Computed values

compound, space group, functional, result, measured
Ag2GaAlO4, "P-3m1, #164", a thermal average over PBEsol's bands (fitted to HSE06's), hole conductivity effective mass (HSE06 bands) 2.065 m₀, -
Rb2Co2PaO6, Cm, hybrid DFT (HSE06), calculated VBM–CBM gap 2.2 eV, -
Na2NpPuS4, "P2/m, #10", DFT (r2SCAN), formation energy -1.9 eV/atom, -
BaMnZnP, "P4/nmm, #129", r²SCAN+rVV10, main component V_zz of the EFG tensor at P -0.65 ×10²¹ V/m²; phosphorus electric field gradient (EFG) asymmetry parameter 0.00, -
C20H11F2NO2, "P-1, #2", r²SCAN+rVV10, formation energy relative to the convex hull 292 meV atom⁻¹; E_coh 5.50 eV/atom; ρ 1.58 g/cc, -
TiPd3, "Pmmn, #59", MACE-MPA-0 (machine-learned potential), atomic volume 15 Å^3/atom, TiPd3 (Pm-3m): volume 13.94 Å³/atom (diffraction)
cesium dibromoiodate(I), "R-3m, #166", DFT-PBEsol, θ_D from the mean sound velocity 106.2 K, -
SrCuIn5, "P4/mmm, #123", DFT (r2SCAN), optical absorption per unit volume of a small spherical particle in water between 400 and 700 nm 12 μm²/μm³; optical absorption per unit volume of a small spherical particle in water between 700 and 1350 nm 2.8 μm²/μm³, -
MgAg4Zn2Ga2, "C2/m, #12", DFT (r2SCAN), g(E_F) 0.26 per eV per atom, -
Na2BaSiS4, "I-42m, #121", r²SCAN+rVV10, energy separation between the two highest valence bands 0.23 eV, -
C2H4Cl2Pt, "P-1, #2", r²SCAN+rVV10 and r²SCAN, average longitudinal optical (LO) phonon energy 29 meV, -
(C2H6)(CH4)(HCl)2(PClF2), "P1, #1", r²SCAN+rVV10, formation energy -0.6 eV/atom, -